{"compound": "alpha-NaHg", "system": "(001) facet, 8.0 Å thick film", "method": "DFT (PBEsol)", "calculated band-gap energy [eV]": 0.00}
{"compound": "cubic SrF2", "space_group": "Fm-3m", "system": "+1.5% biaxial strain in the (110) plane", "method": "DFT (PBEsol)", "volume per atom [Å³ per atom]": 16.3, "lab value": "unstrained SrF2 (Fm-3m): volume 16.26 Å³/atom (diffraction)"}
{"compound": "BiSbSTe2", "space_group": "R3m", "system": "-2.4% biaxial strain in the (0001) plane", "method": "DFT-LDA", "direction-averaged hole mass m_h (harmonic mean) [m₀]": 0.224}
{"compound": "C11b Ti2Pd", "method": "r2SCAN meta-GGA", "D(E) averaged from about 0.2 eV below to about 0.2 eV above E_F [states/eV per atom]": 0.588, "mean Fermi speed [10⁵ m/s]": 4.475, "Drude plasma energy ħω_p averaged over directions [eV]": 4.574, "in-plane Drude plasma frequency [eV]": 4.851, "unscreened plasma frequency along c [eV]": 3.961, "orientation-averaged ρλ product [10⁻¹⁶ Ω m²]": 11.31}
{"compound": "TaNbN2", "space_group": "P4/mmm", "method": "r2SCAN meta-GGA", "D_calc [g cm⁻³]": 11.74, "mean distance to the closest neighbouring atom [Å]": 2.198, "unit-cell parameter a [Å]": 3.116, "lattice parameter c [Å]": 4.397, "average N-site bond length (6 nearest neighbors) [Å]": 2.202}
{"compound": "cubic BN", "space_group": "F-43m, no. 216", "system": "under uniaxial strain of +3% in the [110] direction", "method": "DFT (PBEsol)", "calculated band-gap energy [eV]": 3.85, "lab value": "unstrained BN (cubic, F-43m): band gap 6.2 eV (indirect)"}
{"compound": "alpha-BeSO4", "method": "r2SCAN meta-GGA", "optical permittivity ε_opt": 2.39}
{"compound": "triclinic Cu2NbCl7", "space_group": "P1, no. 1", "method": "r2SCAN+D4", "volume per atom [Å³ per atom]": 22.9}